Computed values

Compound; Symmetry; expt.; Method; Result
C18H20N2NiO4; P-1; -; HSE06 hybrid DFT; "calculated smallest direct gap 3.22 eV; bandgap calculated with spin–orbit coupling (SOC) 3.18 eV"
InAlSeS2; Cmc21; -; HSE06+D3; "calculated smallest direct gap 2.77 eV; volumetric mass density 4.23 g/cm3; formation energy with respect to competing phases 47 meV/atom"
Li2CaPbBr6; R3; -; HSE06 hybrid DFT; "calculated smallest direct gap 4.62 eV; bandgap calculated with spin–orbit coupling (SOC) 3.84 eV; calculated direct band gap with SOC 3.95 eV"
high-BaSi2O5; -; -; HSE06 hybrid DFT; "calculated smallest direct gap 6.57 eV; bandgap calculated with spin–orbit coupling (SOC) 6.57 eV"
KNaAs2O6; C2/c; -; HSE06 hybrid DFT; "calculated smallest direct gap 5.04 eV; bandgap calculated with spin–orbit coupling (SOC) 4.97 eV"
Ag2MnGeS4; I-4; -; HSE06 hybrid DFT; calculated smallest direct gap 2.32 eV
CsCoScF6; C2/m; -; HSE06 hybrid DFT; calculated smallest direct gap 5.10 eV
Pt6AsS11; P2/m; -; HSE06 hybrid DFT; calculated smallest direct gap 0.82 eV
Ca2Ga2O5; Ima2; -; HSE06 hybrid DFT; "calculated smallest direct gap 4.02 eV; bandgap calculated with spin–orbit coupling (SOC) 4.02 eV"
Cs2Pt; P-3m1; -; HSE06+D3; "calculated smallest direct gap 2.24 eV; volumetric mass density 6.34 g/cm3; formation energy with respect to competing phases 144 meV/atom"
MgTe; P63/mmc; MgTe (F-43m): band gap 3.5 eV (quoted in the Experimental column of Table 1), band gap 3.6 eV; HSE06 hybrid DFT; "calculated smallest direct gap 2.17 eV; bandgap calculated with spin–orbit coupling (SOC) 1.28 eV; calculated direct band gap with SOC 2.03 eV"
Be2GeSiN4; Pc; -; HSE06 hybrid DFT; "calculated smallest direct gap 6.11 eV; bandgap calculated with spin–orbit coupling (SOC) 6.07 eV"
C22H22CoN4O6; P-1; -; HSE06 hybrid DFT; calculated smallest direct gap 3.27 eV
NaMg2GaS4; I-42m; -; r2SCAN meta-GGA; calculated smallest direct gap 3.72 eV
Fr2LiYBr6; Fm-3m; -; HSE06 hybrid DFT; "calculated smallest direct gap 5.31 eV; bandgap calculated with spin–orbit coupling (SOC) 5.18 eV; calculated direct band gap with SOC 5.18 eV"
MgZr2O5; Cmcm; -; HSE06 hybrid DFT; calculated smallest direct gap 6.17 eV